DFT results

Calculations on barium dititanate (BaTi₂O₅) (C2/m, No. 12) with DFT (r2SCAN) (remark: has imaginary modes; without LO-TO splitting) yield a maximum zone-center phonon frequency (no LO-TO splitting) of 888 cm-1. Experiment gives BaTi2O5 (C2) a highest zone-centre phonon of 881.5 cm⁻¹ (confocal Raman).
With DFT (r2SCAN), we obtain for HfZr₂Pt (P4/mmm, No. 123) a C11 of 216 GPa, a C12 of 91.0 GPa, a C13 of 108 GPa, a C33 of 146 GPa, a C44 of 74.3 GPa and a C66 of 55.1 GPa.
Calculations on Ba2Bi2O2Te3 (C2/m) (on the lattice of Ba2Bi2O2Se3) with DFT-PBEsol yield a frequency of the lowest Γ-point optical mode (negative values denote imaginary frequencies) of 57.89 cm-1.
With r²SCAN+U, we obtain for LiNi2O4 (Imma) a Curie temperature TC of 33 K, a MFA critical temperature Tc of 42 K, a paramagnetic Curie temperature θp of 42 K, a magnon bandwidth of 42 meV, a magnon stiffness of 86 meV Å² and an Aex of 0.53 pJ/m.
Calculations on Sn₂WO₅ (P2₁/c, No. 14) with r²SCAN+rVV10 (remark: without LO-TO splitting) yield a maximum zone-center phonon frequency (no LO-TO splitting) of 942 cm-1.
Calculations on Ba₃AgNbS₆ (R3̄c, No. 167) with r²SCAN+rVV10 yield a shear modulus of 20.5 GPa, an E of 54.5 GPa, a Poisson coefficient of 0.33, a density ρ of 4.75 g/cc, a bulk modulus −V(∂P/∂V) of 53.7 GPa and a universal anisotropic index of 1.3.
With DFT (r2SCAN), we obtain for triclinic magnesium pyrovanadate (ε_biax = -3% in the (010) plane, all other strains zero) a frequency of the lowest Γ-point optical mode (negative values denote imaginary frequencies) of 81.37 cm-1, a direction-averaged optical dielectric constant of 3.896 and a direction-averaged n(0) of 1.974.
With r²SCAN+U, we obtain for Na₂CeScCl₈ (P2/m, No. 10) a Sc quadrupolar coupling constant CQ (absolute value) of 15.8 MHz and a frequency of the uppermost Sc NQR line of 3.37 MHz.